[DFT (r2SCAN)] Al3PdY3Si2 [P-62m] (remark: metallic, and in good metals electrons carry most of the heat): electronic thermal conductivity by Wiedemann Franz at 300 K = 15 W/(m K), bulk over shear modulus = 1.51, longitudinal sound speed = 6.21 km/s, transverse sound speed = 3.68 km/s, mean sound speed = 4.08 km/s, Debye temperature = 452 K, minimum lattice thermal conductivity = 1.0 W/(m K)
[DFT (r2SCAN)] orthorhombic dimolybdenum carbide, calculated at 300 K (remark: metallic, and in good metals electrons carry most of the heat; the lattice part leaves out scattering by electrons, so may be too high): electronic thermal conductivity by Wiedemann Franz at 300 K = 22 W/(m K), lattice thermal conductivity (a) = 20 W/(m K), lattice thermal conductivity (b) = 21 W/(m K), lattice thermal conductivity (c) = 23 W/(m K) [measured: Mo2C (hexagonal, P63/mmc): thermal conductivity = 22 W/(m K)]
[DFT (r2SCAN)] α-titanium (remark: metallic, and in good metals electrons carry most of the heat): electronic thermal conductivity by Wiedemann Franz at 300 K = 16 W/(m K), bulk over shear modulus = 2.19, longitudinal sound speed = 6.41 km/s, transverse sound speed = 3.41 km/s, mean sound speed = 3.82 km/s, Debye temperature = 439 K, minimum lattice thermal conductivity = 1.1 W/(m K) [measured: longitudinal speed of sound = 6100 m/s (298 K), transverse speed of sound = 3092 m/s, or 3.092 km/s (hcp, polycrystal), mean speed of sound = 3.499 km/s (Debye average of CRC Handbook measured speeds), Debye temperature = 420 K (α, calorimetric)]
[DFT (r2SCAN)] Cu9SrGe4 [I4/mcm] (remark: metallic, and in good metals electrons carry most of the heat): electronic thermal conductivity by Wiedemann Franz at 300 K = 39 W/(m K), bulk over shear modulus = 2.00, longitudinal sound speed = 5.02 km/s, transverse sound speed = 2.75 km/s, mean sound speed = 3.07 km/s, Debye temperature = 376 K, minimum lattice thermal conductivity = 0.99 W/(m K)
[DFT (r2SCAN)] ZrNiBC [P4/nmm] (remark: metallic, and in good metals electrons carry most of the heat): electronic thermal conductivity by Wiedemann Franz at 300 K = 27 W/(m K), bulk over shear modulus = 1.87, longitudinal sound speed = 7.60 km/s, transverse sound speed = 4.24 km/s, mean sound speed = 4.72 km/s, Debye temperature = 639 K, minimum lattice thermal conductivity = 1.8 W/(m K)
[DFT (r2SCAN)] α-ThSi2-type lanthanum disilicide [I41/amd] (remark: metallic, and in good metals electrons carry most of the heat): electronic thermal conductivity by Wiedemann Franz at 300 K = 32 W/(m K), bulk over shear modulus = 1.94, longitudinal sound speed = 5.28 km/s, transverse sound speed = 2.92 km/s, mean sound speed = 3.25 km/s, Debye temperature = 346 K, minimum lattice thermal conductivity = 0.79 W/(m K) [measured: Debye temperature = 252 K (ThSi2 type, polycrystal, calorimetric)]
[DFT (r2SCAN)] AlCu3Ca2Ge4 [P-4m2] (remark: metallic, and in good metals electrons carry most of the heat): electronic thermal conductivity by Wiedemann Franz at 300 K = 56 W/(m K), bulk over shear modulus = 1.82, longitudinal sound speed = 5.17 km/s, transverse sound speed = 2.91 km/s, mean sound speed = 3.24 km/s, Debye temperature = 370 K, minimum lattice thermal conductivity = 0.90 W/(m K)
[DFT (r2SCAN)] V2TiB4 [Immm] (remark: metallic, and in good metals electrons carry most of the heat): electronic thermal conductivity by Wiedemann Franz at 300 K = 66 W/(m K), bulk over shear modulus = 1.10, longitudinal sound speed = 10.8 km/s, transverse sound speed = 6.94 km/s, mean sound speed = 7.63 km/s, Debye temperature = 1101 K, minimum lattice thermal conductivity = 3.2 W/(m K)
[DFT (r2SCAN)] SrMgIn3 [I-4m2] (remark: metallic, and in good metals electrons carry most of the heat): electronic thermal conductivity by Wiedemann Franz at 300 K = 39 W/(m K), bulk over shear modulus = 1.51, longitudinal sound speed = 3.83 km/s, transverse sound speed = 2.27 km/s, mean sound speed = 2.51 km/s, Debye temperature = 247 K, minimum lattice thermal conductivity = 0.51 W/(m K)
[r²SCAN+rVV10] BiLaS [P4/nmm] (remark: metallic, and in good metals electrons carry most of the heat): electronic thermal conductivity by Wiedemann Franz at 300 K (r2SCAN) = 50 W/(m K), bulk over shear modulus = 1.64, longitudinal sound speed = 4.05 km/s, transverse sound speed = 2.35 km/s, mean sound speed = 2.61 km/s, Debye temperature = 256 K, minimum lattice thermal conductivity = 0.53 W/(m K)
[DFT (r2SCAN)] AlV3 [P4/mmm] (remark: metallic, and in good metals electrons carry most of the heat): electronic thermal conductivity by Wiedemann Franz at 300 K = 21 W/(m K), bulk over shear modulus = 1.58, longitudinal sound speed = 6.97 km/s, transverse sound speed = 4.09 km/s, mean sound speed = 4.53 km/s, Debye temperature = 557 K, minimum lattice thermal conductivity = 1.4 W/(m K)
[DFT (r2SCAN)] In3GeO6 [Cmc21] (remark: metallic, and in good metals electrons carry most of the heat): electronic thermal conductivity by Wiedemann Franz at 300 K = 23 W/(m K), bulk over shear modulus = 3.14, longitudinal sound speed = 5.57 km/s, transverse sound speed = 2.63 km/s, mean sound speed = 2.96 km/s, Debye temperature = 376 K, minimum lattice thermal conductivity = 1.1 W/(m K)
[DFT (r2SCAN)] MnPd4PtP [P4/mmm] (remark: metallic, and in good metals electrons carry most of the heat): electronic thermal conductivity by Wiedemann Franz at 300 K (PBEsol) = 87 W/(m K), bulk over shear modulus = 2.72, longitudinal sound speed = 4.91 km/s, transverse sound speed = 2.44 km/s, mean sound speed = 2.74 km/s, Debye temperature = 331 K, minimum lattice thermal conductivity = 0.90 W/(m K)
[DFT (r2SCAN)] InRu3Sc2 [Cmmm] (remark: metallic, and in good metals electrons carry most of the heat): electronic thermal conductivity by Wiedemann Franz at 300 K = 41 W/(m K), bulk over shear modulus = 2.34, longitudinal sound speed = 5.44 km/s, transverse sound speed = 2.84 km/s, mean sound speed = 3.17 km/s, Debye temperature = 373 K, minimum lattice thermal conductivity = 0.96 W/(m K)
[DFT (r2SCAN)] Hf5Ge3 [P63/mcm], calculated at 300 K (remark: metallic, and in good metals electrons carry most of the heat; the lattice part leaves out scattering by electrons, so may be too high): electronic thermal conductivity by Wiedemann Franz at 300 K = 20 W/(m K), lattice thermal conductivity within one 100 nm grain (a) = 3.7 W/(m K), lattice thermal conductivity within one 100 nm grain (b) = 3.7 W/(m K), lattice thermal conductivity within one 100 nm grain (c) = 7.3 W/(m K)
[r²SCAN+rVV10] GdLa3O [Pm-3m] (remark: metallic, and in good metals electrons carry most of the heat): electronic thermal conductivity by Wiedemann Franz at 300 K (PBEsol) = 16 W/(m K), bulk over shear modulus = 1.75, longitudinal sound speed = 3.53 km/s, transverse sound speed = 2.01 km/s, mean sound speed = 2.23 km/s, Debye temperature = 220 K, minimum lattice thermal conductivity = 0.46 W/(m K)
[DFT (r2SCAN)] InRh2Mg [Fm-3m] (remark: metallic, and in good metals electrons carry most of the heat): electronic thermal conductivity by Wiedemann Franz at 300 K = 190 W/(m K), bulk over shear modulus = 1.95, longitudinal sound speed = 5.33 km/s, transverse sound speed = 2.94 km/s, mean sound speed = 3.28 km/s, Debye temperature = 391 K, minimum lattice thermal conductivity = 1.0 W/(m K)
[DFT (r2SCAN)] FeB-type NiY [Pnma] (remark: metallic, and in good metals electrons carry most of the heat): electronic thermal conductivity by Wiedemann Franz at 300 K = 21 W/(m K), bulk over shear modulus = 3.52, longitudinal sound speed = 4.31 km/s, transverse sound speed = 1.96 km/s, mean sound speed = 2.20 km/s, Debye temperature = 241 K, minimum lattice thermal conductivity = 0.62 W/(m K)
[DFT (r2SCAN)] Ga3AuMg3Ge2 [P-62m] (remark: metallic, and in good metals electrons carry most of the heat): electronic thermal conductivity by Wiedemann Franz at 300 K = 30 W/(m K), bulk over shear modulus = 2.47, longitudinal sound speed = 4.23 km/s, transverse sound speed = 2.17 km/s, mean sound speed = 2.43 km/s, Debye temperature = 275 K, minimum lattice thermal conductivity = 0.69 W/(m K)